crystal, space group, case, theory, remark, result, expt.
Ta3W2, R-3m, -, hybrid DFT (HSE06), -, calculated band gap Eg 0.00 eV, -
SrMgRh2Ga2, P-3m1, -, DFT (r2SCAN), -, V/N 19.7 Å³ per atom, -
Zr3Sn2S8, C2/m, electrons, HSE06+SOC, -, Seebeck coefficient α for a doping density of 1e+18/cm³ at room temperature -443 μV/K; Seebeck coefficient α for a doping density of 1e+19/cm³ at room temperature -252 μV/K; Seebeck coefficient α for a doping density of 1e+20/cm³ at room temperature -109 μV/K; Seebeck coefficient α for a doping density of 1e+21/cm³ at room temperature -46 μV/K, -
amorphous Ti0.54Ba0.24Nb0.22O1.87, -, -, r²SCAN with HSE06's shift, a learned potential made the glass, calculated Tauc gap 4.295 eV; index of refraction (n) for 633 nm light 2.137, -
LiRaB3S6, Cc, -, DFT (r2SCAN), -, boron 2p occupation number per atom 2.3; sulfur 3p occupation number per atom 4.6; occupied S 3p band center relative to the valence band maximum -2.21 eV, -
Ti6WCo5, Immm, -, DFT (r2SCAN), -, net magnetic moment μ 0.26 μB/atom, -
antimony selenoiodide (SbSeI), P63mc, -, r²SCAN+D3(BJ), -, V/N 32.9 Å³ per atom, SbSeI (Pnma): volume 31.15 Å³/atom (diffraction)
amorphous Ta0.54Nb0.36Si0.1O2.45, -, -, r²SCAN+rVV10, a learned potential made the glass, material density 5.77 g/cm3, -
Cu4Al, I4/m, -, DFT (r2SCAN), -, reflectance dip wavelength 480 nm; R at the reflectance dip 35 %, -
CaSb2F12, C2, -, r²SCAN+rVV10, -, average atomic basin volume of calcium from Bader analysis 12.0 Å^3; average atomic basin volume of antimony from Bader analysis 8.3 Å^3; average atomic basin volume of fluorine from Bader analysis 15.1 Å^3, -
TaNbWRu, P4mm, -, LDA+SOC, -, mean density of states in a window of roughly ±0.2 eV centred on EF 0.496 states/eV per atom; mean Fermi velocity ⟨vF⟩ 3.389 10⁵ m/s, -
NaVCl2F4, C2/m, -, DFT (r2SCAN), -, minimum V–F interatomic distance 1.79 angstrom; minimum Na–F interatomic distance 2.24 angstrom; minimum V–Cl interatomic distance 2.25 angstrom, -